Computed values

monoclinic HgGa2Cl8 [C2/m] by r²SCAN+rVV10 => per-atom electron population of the occupied Hg(5d) states 10, occupied Hg 5d band center relative to the valence band maximum -5.06 eV, per-atom electron population of the occupied Ga(4s) states 0.9, occupied Ga 4s band center relative to the valence band maximum -7.74 eV, per-atom electron population of the occupied Ga(4p) states 1.5, per-atom electron population of the occupied Cl(3p) states 5.4
triclinic C11H15NO3 [P-1] by r²SCAN+rVV10 => electric field gradient Vzz at N -3.83 ×10²¹ V/m², EFG asymmetry (N) 0.65, N quadrupolar coupling magnitude 1.89 MHz, maximum nitrogen nuclear quadrupole resonance (NQR) frequency 1.72 MHz
rhombohedral Sc8Si4TeSe3 [R-3m] by r²SCAN => lattice constant a 7.779 Å, cell parameter along the c axis 19.51 Å, crystallographic density Dx 4.075 g/cc, average distance from each atom to its closest neighbor 2.722 Å
monoclinic C12H11N2O8V [P21/m] by r²SCAN+rVV10 => convex hull distance ΔE_hull 186 meV/atom, cohesive energy per atom 5.21 eV per atom, crystallographic density Dx 1.81 g/cc
tetragonal CdSn4Te5 [I4], (110)-oriented surface, film 13.9 angstroms in thickness by LDA => DOS near EF (about ±0.2 eV) 0.130 states/eV per atom
rhombohedral CuInCr4S8 [R3m] by r²SCAN => magnetization M 0.86 μB per atom
Ba3In4Bi2 [C2/m] by r²SCAN+rVV10 => stiffness coefficient c11 44.8 GPa, stiffness coefficient c12 31.9 GPa, stiffness coefficient c13 7.9 GPa, stiffness coefficient c22 72.4 GPa, stiffness coefficient c23 24.9 GPa, stiffness coefficient c33 64.3 GPa
triclinic NiRh2Cu6 [P-1] by r²SCAN => average net Bader charge per Ni atom 0.04 e, average net Bader charge per Rh atom -0.29 e, average net Bader charge per Cu atom 0.09 e
orthorhombic samarium aluminate [Pnma] by r²SCAN => K0 200 GPa [expt.: bulk modulus 198 GPa (orthorhombic perovskite, Brillouin scattering)]
rhombohedral Sr3Zn7Al2 [R-3m] by r²SCAN => electric field gradient Vzz at Al -1.35 ×10²¹ V/m², EFG asymmetry (Al) 0.00, Al quadrupolar coupling magnitude 4.79 MHz, maximum aluminum nuclear quadrupole resonance (NQR) frequency 1.44 MHz
trigonal ZrTiGeS6 [P3m1] by PBEsol+DMFT => maximum long-time d-shell magnetic moment in the paramagnetic phase 0.000 Bohr magnetons, max. instantaneous d moment 1.428 Bohr magnetons
Ti2Cr3Pt3 [Pmmm], (111) surface by r²SCAN => surface energy γ 2.17 J m⁻²
MnWMoO6 [Pc] by HSE06 => highest Mn on-site moment magnitude within atom-centered spheres 4.15 Bohr magnetons, highest Mo on-site moment magnitude within atom-centered spheres 1.00 Bohr magnetons
hexagonal YbPdIn [P-62m] by r²SCAN => shortest Pd–In bond length 2.78 Å, shortest Yb–Pd bond length 3.03 Å
Pa2AsON [P3m1] by r²SCAN => enthalpy of formation -2.33 eV per atom
monoclinic Cu2CdSiS2Se2 [C2] by PBEsol => hole conductivity effective mass (directional harmonic mean) 0.331 mₑ, Hill shear modulus 28.10 GPa, Hill Young's modulus EH 75.18 GPa, Poisson's ratio (Hill) 0.338, longitudinal wave velocity of the polycrystalline aggregate 4.776 km/s, transverse sound velocity vt of the polycrystalline aggregate 2.363 km/s
orthorhombic ScInO2Cl2 [Pmm2] by r²SCAN+rVV10 => mean atomic volume 18.9 A^3/atom
monoclinic La2Ni2SnSiN2 [P21/m], periodic 2/2 multilayer by SevenNet-0 (machine-learned potential) => mean atomic volume 17.0 A^3/atom
tetragonal Ca2Pd4Ga3Sn [P-4m2] by r²SCAN => hyperbolic bandwidth 0.00 eV, interband ε2 averaged over 800–2500 nm 41
Pt4S3Se5, Bi_Pt (site 4 of 4) in a sheet, 12.5% Bi substitution by vdW-DF2 (remark: doubtful) => net spin magnetic moment per cell 0.333 Bohr magnetons, maximum site-projected spin moment 0.034 Bohr magnetons
tetragonal carbon dioxide [P42/mnm], under an applied pressure of 2 GPa by GW (G0W0 from r²SCAN) => theoretical electronic band gap 10.59 eV
hexagonal yttrium oxysulfide [P-3m1], (10-10)-oriented surface, top layer half a layer of S, then YO by r²SCAN => theoretical band gap at the surface 3.13 eV
Cs2NbI4Br2 [I4/mmm] by r²SCAN+rVV10 => electric field gradient Vzz at Cs -1.87 ×10²¹ V/m², EFG asymmetry (Cs) 0.00, Cs quadrupolar coupling magnitude 0.155 MHz, maximum cesium nuclear quadrupole resonance (NQR) frequency 0.033 MHz, electric field gradient Vzz at Nb 7.07 ×10²¹ V/m², EFG asymmetry (Nb) 0.00
tetragonal ZnBeSe2 [I-42d] by PBEsol, with HSE06's band energies => acoustic-phonon contribution to the hole resistivity, to the nearest 5% 10 %, τm (holes) 33 fs, hole mobility parallel to the c axis of a uniaxial crystal 92 cm² V⁻¹ s⁻¹, μh (best axis, full matrix elements) 92 cm² V⁻¹ s⁻¹, magnitude of the thermoelectric power α for hole doping of 10¹⁸ cm⁻³ within that model 450 uV/K, m*_DOS,h (HSE06 bands) 0.88 mₑ